Formula & Space group & lab value & Theory & Remark & Result \\
\hline
ordered MnBr$_{0.5}$Cl$_{1.5}$ & C2/m & - & r2SCAN+U+rVV10 & - & energy above hull 4 meV/atom; density 3.41 g/cm³ \\
PdTl$_{2}$Br$_{3}$Cl & Amm2 & - & r2SCAN+rVV10 & - & energy above hull 11 meV/atom; cohesive energy 2.92 eV/atom; density 5.81 g/cm³; formation energy with spin-orbit coupling -0.738 eV/atom \\
NbP$_{2}$S$_{6}$ & P1 & - & r2SCAN+rVV10 & - & energy above hull 39 meV/atom; cohesive energy 4.12 eV/atom; density 2.88 g/cm³ \\
ScCuGeSe$_{3}$ & Cmcm & - & r²SCAN & - & energy above hull 140 meV/atom; cohesive energy 4.06 eV/atom; density 5.28 g/cm³ \\
Li$_{2}$WP$_{2}$O$_{8}$ & P2$_{1}$/c & - & r2SCAN+U & - & energy above hull 5 meV/atom; density 4.22 g/cm³ \\
NiP$_{2}$O$_{7}$ & P$\bar{1}$ & - & r2SCAN+U & - & energy above hull 222 meV/atom; density 3.00 g/cm³ \\
NpO$_{5}$Se & P2$_{1}$/m & - & r2SCAN+rVV10 & One compound that might be among its lowest competing phases, Np3O4(SeO3)3 (from the Materials Project, space group Pbca, with 152 atoms in its primitive cell), went uncalculated, so the energy above the hull may be too low & energy above hull 0.0 meV/atom \\
ordered KI$_{0.375}$Br$_{0.125}$Cl$_{0.5}$ & R$\bar{3}$m & - & r2SCAN+rVV10 & - & energy above hull 19 meV/atom; cohesive energy 3.16 eV/atom; density 2.69 g/cm³; formation energy with spin-orbit coupling -2.002 eV/atom \\
Bi2MoO6 & Pca21 & density 8.26 g/cm³ (γ, koechlinite, pycnometry) & r²SCAN & - & energy above hull 0.0 meV/atom; cohesive energy 4.77 eV/atom; density 8.07 g/cm³; formation energy with spin-orbit coupling -1.638 eV/atom \\
FeBaKF$_{6}$ & P312 & - & r2SCAN+U & - & energy above hull 70 meV/atom; density 3.54 g/cm³ \\
C2H7N & P21/c & - & r2SCAN+rVV10 & - & energy above hull 60 meV/atom; cohesive energy 3.87 eV/atom; density 1.05 g/cm³ \\
PdAl2Cl8 & P21/c & density 2.35 g/cm³ (single crystal, measured density) & r2SCAN+rVV10 & - & energy above hull 48 meV/atom; cohesive energy 3.54 eV/atom; density 2.51 g/cm³ \\
Tl2B4O5(OH)4·H2O & P-1 & - & r²SCAN & - & energy above hull 5 meV/atom; cohesive energy 4.99 eV/atom; density 4.31 g/cm³; formation energy with spin-orbit coupling -1.734 eV/atom \\
GaSm$_{4}$SbS$_{9}$ & Aea2 & density 5.317 g/cm³ (orthorhombic, calculated from X-ray cell) & r²SCAN & 4f levels left out & energy above hull 0.0 meV/atom; density 5.20 g/cm³; formation energy with spin-orbit coupling -1.805 eV/atom \\
NiInGaF6 & P312 & - & r2SCAN+U & - & energy above hull 99 meV/atom; density 4.19 g/cm³ \\
NpSrLi$_{2}$Se$_{4}$ & P2/m & - & r²SCAN & - & energy above hull 44 meV/atom; cohesive energy 4.15 eV/atom; density 5.42 g/cm³; formation energy with spin-orbit coupling -1.715 eV/atom \\